Simulation summary

* AuGa4S7 (Pmn21): r²SCAN+rVV10 shifted to the HSE06 gap computed absorption onset relative to the band gap 0.02 eV, threshold energy for direct absorption of 10 per micrometer 0.75 eV, ideal solar cell efficiency for a 0.5 μm thick absorber with direct absorption only 19.5 %
* Co₂Zr₂Si (C2/c): DFT-r2SCAN σ_abs/V for a small spherical nanoparticle in water at λ = 400–700 nm 15 μm²/μm³, σ_abs/V for a small spherical nanoparticle in water at λ = 700–1350 nm 4.3 μm²/μm³
* beryllium aluminum oxide (Pnma): r²SCAN+U computed Eg^dir 7.35 eV [lab value: band gap 9.0 eV (single crystal, 300 K, estimate from VUV reflection and luminescence excitation spectra)]
* Cu₆Y₂La (P6/mmm): DFT-r2SCAN ħω_p (intraband, unscreened) 4.92 eV, smallest principal value of unscreened ħω_p 4.37 eV, energy of the lowest plasmon mode 12.15 eV, −ε1/ε2 at 633 nm 1.8, fraction of incident sunlight absorbed by an opaque specimen 30 %, VLT (10 nm film) 50 %
* RuAgZn2 (P4/mmm): DFT-r2SCAN average interband ε₂ between 800 and 2500 nm 16
* Sn₂CdMgSb₄ (I-4): DFT-r2SCAN (remark: without LO-TO splitting) highest phonon wavenumber at q = 0 (without LO–TO splitting) 256 1/cm
* AlPt₆Pd (P4/mmm): DFT-r2SCAN bulk modulus 248 GPa
* Ag2CoAlF7 (P-1): r²SCAN+U shifted to the HSE06 gap static index of refraction (electronic only) 1.58, optical dielectric constant 2.48, refractive index at a wavelength of 589 nm 1.59, Δn(λ → ∞) 0.006, Δn at 589 nm 0.007, νd 53
* MgZn2-type Tc₂Th: PBEsol+SOC a-axis plasma energy 4.0 eV, Drude plasma energy ħω_p in the c direction 2.1 eV
* ReHg₂O₅ (P-1): r²SCAN+rVV10 energy above the convex hull 6 meV/atom, atomisation energy per atom 4.16 eV/atom, theoretical density 7.99 g/cm³, DFT+SOC formation energy -1.176 eV/atom
* CoMoNb₂(110) (Fm-3m), 6.6 Å thick layer: DFT-HSE06 DOS near EF (about ±0.2 eV) 0.515 states/eV per atom, spin polarization near EF -3.38 %, max. atomic spin moment ms 1.954 μB
* AlSb (F-43m): phonons at Γ and the response to a field (r²SCAN+rVV10) εs (AMSET input) 11.4, polar phonon effective energy ħω_eff 42 meV
* Pu₃YLi₄S₈ (R-3m): DFT-r2SCAN mean Bader charge on lithium atoms 0.91 e, mean Bader charge on yttrium atoms 2.02 e, mean Bader charge on plutonium atoms 1.80 e, mean Bader charge on sulfur atoms -1.38 e
* SnCa₂O₂S₂(001) (C2/m), S-terminated, with Ca beneath, from the bulk band edges: DFT-r2SCAN surface IP 5.11 eV
* Nb2V4Ga3C3 (C2/c): DFT-r2SCAN per-atom electron population of the occupied Nb(4d) states 4.1, niobium 4d band centre (filled states only, Fermi level at zero) -3.36 eV, per-atom electron population of the occupied V(3d) states 3.9, vanadium 3d band centre (filled states only, Fermi level at zero) -2.64 eV, per-atom electron population of the occupied Ga(4s) states 1.1, gallium 4s band centre (filled states only, Fermi level at zero) -6.87 eV
* Bi₂BaRb₂O₇ (I4/mmm): DFT-r2SCAN V/N 17.0 Å^3/atom
* GaN–AlN heterointerface, (0001) orientation, at the in-plane lattice constant of Al₀.₁₈₇₅Ga₀.₈₁₂₅N: HSE06+SOC (remark: this method failed a lab check: barrier for holes) valence band step from AlN to GaN 0.567 eV [lab value: the interface of AlN with GaN: valence band offset 0.6 eV (GaN's edge is the higher, film, GaN/AlN growth order, on SiC or Al2O3, in situ XPS)]
* CuY₂Se(100) (Cmcm), 15.4 Å thick layer: r²SCAN+D3(BJ) WF 2.85 eV
* GaIn₃Zn₄Ba₂ (P-4m2): DFT-r2SCAN σ_abs/V for a small spherical nanoparticle in water at λ = 400–700 nm 17 μm²/μm³, σ_abs/V for a small spherical nanoparticle in water at λ = 700–1350 nm 6.4 μm²/μm³
* SnAg₂BaGe (I4mm): DFT-r2SCAN principal component of the electric field gradient at the tin site 6.47 ×10²¹ V/m², EFG asymmetry (Sn) 0.00, principal component of the electric field gradient at the germanium site 6.50 ×10²¹ V/m², EFG asymmetry (Ge) 0.00, size of the Ge NMR quadrupolar coupling CQ 30.8 MHz, highest ν_NQR(Ge) 5.14 MHz
* Pm-3m RbHgF3(110) on F-43m SiC(110): r²SCAN+rVV10 with HSE06 band edges valence band step from SiC to RbHgF₃ -1.40 eV, conduction band step from SiC to RbHgF₃ -1.40 eV
* CsLiFeCl4 (P-1): r²SCAN+U+rVV10 computed bandgap energy 3.41 eV
* CuRu₈ (I4/mmm): DFT (LDA) computed bandgap energy 0.00 eV
* Cu₂Mg₂Ca₃Sb₄ (P-3m1), calculated at 600 K: r²SCAN+rVV10 κL 1.5 W m-1 K-1, isotopically pure κph 1.5 W m-1 K-1, κph with boundary scattering for 100 nm grains 1.2 W m-1 K-1, thermal diffusivity α (lattice only) 0.91 mm²/s, heat capacity at constant volume (Cv) 1.63 MJ/(m³ K), specific-heat-weighted anharmonic phonon linewidth in percent of frequency 3.8
* AlIrRuV (F-43m): DFT-r2SCAN magnitude of the V spin magnetic moment with spin-orbit coupling 1.00 μB, total spin magnetic moment with spin-orbit coupling 1.00 μB per formula unit
* Ni₂CoTi₃P₆O₂₄ (P1): r²SCAN+U shifted to the HSE06 gap static index of refraction (electronic only) 1.86, optical dielectric constant 3.45, refractive index at a wavelength of 589 nm 1.92, Δn(λ → ∞) 0.026, Δn at 589 nm 0.033, threshold energy for direct absorption of 1 per micrometer 2.64 eV
* In₃PS₃ (Pmn2₁), calculated at 600 K: r²SCAN+rVV10 median velocity of phonons carrying heat along the best-conducting direction 1.5 km s⁻¹, τ_median of heat carriers along the axis of largest κ 6.4 ps
* RhSc₃C₄ (Immm): DFT-r2SCAN (remark: has imaginary modes) wavenumber of the most imaginary phonon mode -121 1/cm, max. phonon frequency 1111 1/cm
* Co₂MgSrSi₂ (P-3m1): PET-OMat-S (machine-learned potential) lowest ω_opt(Γ) (< 0 if imaginary) 105.5 1/cm
* ZrSSe/MoSe₂ van der Waals heterostructure: r²SCAN+rVV10 interlayer binding energy 15.6 meV Å⁻², interlayer separation 3.47 Å, interfacial dipole 0.0880 eV
* pyrite iron(II) disulfide, calculated at 300 K: DFT-r2SCAN phonon frequency at 50% of cumulative κ_lat (grain size 100 nm) 195 1/cm, phonon frequency at 90% of cumulative κ_lat (grain size 100 nm) 319 1/cm
* Al₄PdRuY₂ (Amm2): DFT-r2SCAN optical dielectric constant (real part, 633 nm) -2.8, ε2 at 633 nm 16